Simulation summary

With r2SCAN with HSE06 band edges, we obtain for the Co_i defect in orthorhombic MgCoBO4 (Pnma) (defect formation energy minimized over growth conditions) a defect formation energy E^f for a mid-gap Fermi level of 4.32 eV. Calculations on the orthorhombic perovskite LaInO3 (001) surface (O termination above 2 O and La, from the bulk band edges) with HSE06 hybrid DFT yield a surface EA of 1.8 eV. With r2SCAN meta-GGA, we obtain for hexagonal La3MnInS7 (P63) (temperature: 300 K) a median MFP of heat-carrying phonons of 43 nm, a median group velocity v_g of the heat carriers of 2.2 km/s and a median τ_ph (heat carriers) of 14 ps. Calculations on the Ni_V defect in orthorhombic SrVO2(SeO3)F (Pbca) with DD-RSH-CAM yield a double donor level (+2/+1) above E_v of 1.34 eV, a double donor level (+2/+1) below E_c of 5.01 eV, a donor level (+1/0) above E_v of 2.19 eV, a donor level (+1/0) below E_c of 4.16 eV, a transition level (0/−2) above E_v of 4.23 eV and a transition level (0/−2) below E_c of 2.11 eV. With r2SCAN meta-GGA, we obtain for orthorhombic MgZn10Ga2 (Fmmm) a reflectance at 450 nm of 84 %, a reflectance at 550 nm of 84 %, a reflectance at 633 nm of 85 % and a reflectance at 650 nm of 85 %. With r2SCAN+rVV10 with HSE06 band edges, we obtain for InGaP2 (100) [zincblende (110)] grown on Sr4P2O (001) a valence-band edge of InGaP2 above that of Sr4P2O of -0.167 eV and a conduction-band edge of InGaP2 above that of Sr4P2O of -0.292 eV. With r2SCAN meta-GGA, we obtain for tetragonal CaZrIr (P4/nmm) an elastic constant C11 of 129 GPa, an elastic constant C12 of 62.9 GPa, an elastic constant C13 of 54.8 GPa, an elastic constant C33 of 83.3 GPa, an elastic constant C44 of 4.5 GPa and an elastic constant C66 of 40.3 GPa. With HSE06 hybrid DFT, we obtain for monoclinic Cs2Ce2PuS6 (C2/m) a calculated smallest direct gap of 0.89 eV. Calculations on rhombohedral ordered Cd0.5Hg0.25Zn0.25Te (R3m) with PET-MAD-S 1.6 (machine-learned potential) yield an average volume per atom of 34 A^3/atom. With r2SCAN meta-GGA, we obtain for orthorhombic MgHf5Ru6 (Immm) an average volume of magnesium atoms by Bader partitioning of 5.2 Å3, an average volume of hafnium atoms by Bader partitioning of 12.8 Å3 and an average volume of ruthenium atoms by Bader partitioning of 21.4 Å3. Calculations on K2SrOsO5 (Immm) with r2SCAN meta-GGA yield a 3p orbital population per K atom (occupied states) of 5.9, an occupied K 3p band center relative to the valence band maximum of -13.38 eV, a 5d orbital population per Os atom (occupied states) of 5.0, an occupied Os 5d band center relative to the valence band maximum of -5.34 eV, a 2p orbital population per O atom (occupied states) of 5.0 and an occupied O 2p band center relative to the valence band maximum of -3.32 eV. With MS-B86bl, we obtain for monoclinic ordered Mg0.5Zn0.25Cd0.25S (Cm) an average volume per atom of 23 A^3/atom. With r2SCAN meta-GGA, we obtain for the Ag_i defect in a-Ga2O3 (site-averaged, E_F at VBM, μ_Ag from fcc Ag) (remark: the same calculation in HSE06 failed its lab check; a learned potential made the glass) a defect formation energy E_f in the +2 charge state of -0.55 eV and a defect formation energy E_f in the +1 charge state of -0.34 eV. With r2SCAN meta-GGA, we obtain for PbC4O4 (I41/amd) an elastic constant C11 of 84.7 GPa, an elastic constant C12 of 21.7 GPa, an elastic constant C13 of 34.7 GPa, an elastic constant C33 of 205 GPa, an elastic constant C44 of 2.5 GPa and an elastic constant C66 of 1.7 GPa. Calculations on MnP-type NiSi (ε_biax = +1.5% in the (001) plane) with LAK yield an electronic density of states near the Fermi level (within about 0.2 eV) of 0.287 states/eV per atom, an energy difference ΔE with respect to the unstrained lattice of 4.965 meV atom⁻¹ and an average in-plane normal stress (+ tensile, − compressive) of 3.853 GPa. Calculations on triclinic C8H12CuN18O6 (P-1) with r2SCAN+rVV10 shifted to the HSE06 gap yield a n at 589 nm along the indicatrix axis 18° from the crystallographic c axis of 1.59, a refractive index at 589 nm in a direction 48° from the a axis of 1.66 and an index of refraction at 35° to the b-axis for a wavelength of 589 nm of 1.78. With r2SCAN+rVV10, we obtain for cubic AlNb4Te4Se4 (F-43m) a m_e* (DOS) of 2.5 m0, an effective conduction band density of states (300 K) of 9.7e+19 cm^-3, an energy of the next same-spin conduction band above the lowest conduction band of 0.23 eV, an exchange splitting between the conduction band minima of the two spin channels of 0.12 eV, a m_h of 6.2 m0 and a DOS effective mass m*_DOS (holes) of 6.3 m0. Calculations on tetragonal HfZrZnIn (I4/mmm) (P = 15 GPa) with r2SCAN+SOC yield an average volume per atom of 18 A^3/atom. Calculations on wurtzite CdSe (P63mc) (shear strain of +1.12% between the [1-100] and [0001] directions) with r2SCANh yield a calculated minimum direct energy gap of 1.626 eV. Measurements on unstrained CdSe (wurtzite, P63mc) find a band gap of 1.75 eV (298 K). With r2SCAN meta-GGA, we obtain for monoclinic Sr8MgPd2 (C2/m) an avg. Bader charge (Sr) of 0.93 e, an avg. Bader charge (Mg) of -2.21 e and an avg. Bader charge (Pd) of -2.61 e. With DFT (PBEsol), we obtain for rhombohedral Mg3Al2Se6 (R3) a formation energy from the elements of -1.0 eV/atom. Calculations on zinc-blende CdS (F-43m) with AFQMC yield a cohesive energy (E_coh) of 2.855 eV/atom. Experiment gives CdS (P63mc) a cohesive energy of 128 kcal/mol. With r2SCAN+rVV10, we obtain for rhombohedral Ba2RhCu2 (R-3m) (remark: elastically unstable) an elastic constant C11 of 78.9 GPa, an elastic constant C12 of 51.9 GPa, an elastic constant C13 of -0.3 GPa, an elastic constant C33 of 33.3 GPa, an elastic constant C44 of -2.3 GPa and an elastic constant C14 of -1.8 GPa. With HSE06+D3, we obtain for rhombohedral KSbO3 (R-3) an average volume per atom of 15 A^3/atom. Experiment gives it a volume of 15.11 Å³/atom (diffraction). With r2SCAN meta-GGA, we obtain for tetragonal SrNdH5 (I41md) an average volume per atom of 12 A^3/atom. With G₀W₀@r2SCAN, we obtain for hexagonal AgZn3 (P-6m2) a G0W0 electron lifetime at 2 eV of 24.4 fs, an inelastic mean free path (IMFP) of 2 eV electrons from G₀W₀ of 30.5 nm, an inelastic mean free path (IMFP) of 5 eV electrons from G₀W₀ of 6.0 nm, a quasihole lifetime at 2 eV from one-shot GW of 13.8 fs and a G0W0 hole inelastic mean free path at 2 eV of 17.1 nm. Calculations on a K3P (0001)/Zn2PN3 (100) junction with r2SCAN+rVV10 yield an ideal work of separation of 0.859 J/m^2, a minimum distance across the interface d_min of 2.26 Å and an interface dipole (ID) of -2.15 eV. Calculations on Y2Se2S (Cmcm) with r2SCAN meta-GGA yield an energy above hull (E_hull) of 13 meV atom⁻¹, a cohesive energy (E_coh) of 5.51 eV/atom and a mass per unit volume of 4.94 g/cc. Calculations on triclinic AuInSe2 (P1) with r2SCAN meta-GGA yield an average volume per atom of 27 A^3/atom. Calculations on a-Nb–Ti–Ba–Si–O (18.6 at.% Nb, 5.7 at.% Ti, 4.1 at.% Ba, 3.2 at.% Si and 68.4 at.% O) with r2SCAN+rVV10 (remark: a learned potential made the glass) yield a mass density ρ_m of 4.312 g/cc, a tensile modulus of 72.867 GPa, an average cation CN of 5.733, an avg. bond length of 2.086 Å and a formation energy E_f of -3.014 eV/atom. With HSE06 hybrid DFT, we obtain for the tetragonal SrSiAs2 (110) surface (I-42d) (thickness t = 12.6 Å) a surface EA of 2.8 eV. With r2SCAN meta-GGA, we obtain for trigonal PdCrIrO6 (P-31c) a log-log slope of magnetic moment versus volume of 1.74 and a hydrostatic bulk modulus of 185 GPa.